Lu₂AgF₇ (No. 36) | DFT-r2SCAN | volume: 14.5 Å³ per atom
Lu₂MgTiO₆ (No. 12) | DFT-r2SCAN | volume: 10.8 Å³ per atom
Pb₂₉O₅₀ (No. 6), spin-paired calculation | r2SCAN+rVV10 | volume: 16.7 Å³ per atom
TaN (P63/mmc), -1.5% biaxial strain in the (0001) plane | optB88-vdW | volume: 10.5 Å³ per atom; vs expt.: unstrained TaN (P63/mmc): volume = 9.89 Å³/atom (diffraction)
LiMnGe₂O₆ (No. 15) | DFT-r2SCAN | volume: 11.2 Å³ per atom
NaCl-type BaTe | PET-OMAD-S (machine-learned potential) | volume: 41.9 Å³ per atom; vs expt.: volume = 42.62 Å³/atom (diffraction)
TlNbS₃ (No. 62) | r2SCAN+rVV10 | volume: 22.9 Å³ per atom
3C-SiC (F-43m), -1% uniaxial strain along [110] | DFT-PBEsol | volume: 10.3 Å³ per atom; vs expt.: unstrained SiC (F-43m): volume = 10.35 Å³/atom (diffraction)
beta-CsSiH₃ | r2SCAN+rVV10 | volume: 20.4 Å³ per atom
NaVO₃ (No. 161) | DFT (LDA) | volume: 10.1 Å³ per atom; vs expt.: NaVO3 (Cc): volume = 13.74 Å³/atom (diffraction)
LuCdIn (P-62m) | DFT-r2SCAN | volume: 23.8 Å³ per atom
ZrTaN₂ (No. 187) | PET-OMat-S (machine-learned potential) | volume: 11.3 Å³ per atom
Cd₄Se₃S (No. 215) | DFT-PBEsol | volume: 27.3 Å³ per atom
CsAg₂AuTe₂ (No. 1) | rev-vdW-DF2 | volume: 31.4 Å³ per atom
PbS3 (P-421m) | r2SCAN+rVV10 | volume: 22.0 Å³ per atom
TlInAs₄P₁₀ (No. 62) | DFT-r2SCAN | volume: 23.9 Å³ per atom
CaAu2 (I4/mmm) | DFT-PBEsol | volume: 21.7 Å³ per atom; vs expt.: CaAu2 (Imma): volume = 21.88 Å³/atom (diffraction)
LaNiCdH2 (P63/mmc) | DFT-r2SCAN | volume: 14.8 Å³ per atom
WP (No. 187), spin-paired calculation | DFT-r2SCAN | volume: 14.5 Å³ per atom; vs expt.: WP (Pnma): volume = 14.39 Å³/atom (diffraction)
Li₃Pd₄Pb (No. 65) | DFT-r2SCAN | volume: 14.9 Å³ per atom
BaHgO₂ (No. 166) | DFT-PBEsol | volume: 23.4 Å³ per atom; vs expt.: BaHgO2 (P6322): volume = 20.59 Å³/atom (diffraction)
KTaO₃ (No. 221), under 20 GPa | LAK | volume: 11.9 Å³ per atom; vs expt.: KTaO3 (Pm-3m) at ambient pressure: volume = 12.69 Å³/atom (298 K, diffraction)
calcite-type NaNO₃ | PET-OMAD-S (machine-learned potential) | volume: 12.5 Å³ per atom; vs expt.: volume = 12.48 Å³/atom (293 K, diffraction)
AlBN₂ (No. 160) | PET-OMAD-S (machine-learned potential) | volume: 8.2 Å³ per atom